{"compound": "TaU2C3", "space_group": "P63/mmc", "method": "DFT (r2SCAN)", "E_form [eV per atom]": -0.38}
{"compound": "frohbergite (iron ditelluride)", "lab value": "formation enthalpy -17.2 kcal/mol (298 K)", "method": "r2SCAN+rVV10", "E_form [eV per atom]": -0.10}
{"compound": "SnGeS3", "space_group": "Cc", "method": "r2SCAN+rVV10", "lowest zone-centre optical mode frequency [cm-1]": 58, "maximum vibrational wavenumber [cm-1]": 433}
{"compound": "TiSnTaS6", "space_group": "R3", "system": "sheet, 1 layer", "method": "r2SCAN+D3(BJ)", "cleavage energy [J/m^2]": 0.35}
{"compound": "Na2TaAsO6", "space_group": "R-3", "method": "MACE-MPA-0 (machine-learned potential)", "lowest ω_opt(Γ) (< 0 if imaginary) [cm-1]": 49.83}
{"compound": "MnP-type nickel monosilicide", "space_group": "Pnma", "system": "species: O2", "method": "r2SCAN+rVV10", "energy released on O2 uptake [eV per molecule]": 8.84, "O2 uptake by weight in the first reaction step [%]": 18.4}
{"compound": "Cu2KRbSe4", "space_group": "P4/m", "method": "DFT (r2SCAN)", "calculated smallest valence-to-conduction band separation at the same k-point [eV]": 1.16}
{"compound": "Ga2K2As2O7", "space_group": "Imm2", "method": "DFT (r2SCAN)", "net magnetization [Bohr magnetons per atom]": 0.00}
{"compound": "HgAg2O2", "space_group": "P41212", "lab value": "volume 16.05 Å³/atom (diffraction)", "method": "hybrid DFT (HSE06)", "atomic volume [Å3/atom]": 17.2}
{"compound": "LuNb3O6", "space_group": "R-3", "method": "DFT (r2SCAN)", "ρ_calc [g/cm^3]": 6.38, "E_coh [eV per atom]": 6.92, "density of states at the Fermi level [per eV per atom]": 0.185}
{"compound": "Al2Ru3Ti", "space_group": "P-3m1", "method": "PET-OMat-S (machine-learned potential)", "lowest ω_opt(Γ) (< 0 if imaginary) [cm-1]": 148.2}
{"compound": "BiNi9", "space_group": "C2/m", "method": "DFT (r2SCAN)", "ρ_calc [g/cm^3]": 9.58, "formation energy ΔEcp relative to the most competing phases [meV per atom]": 28, "E_coh [eV per atom]": 4.39, "density of states at the Fermi level [per eV per atom]": 1.06}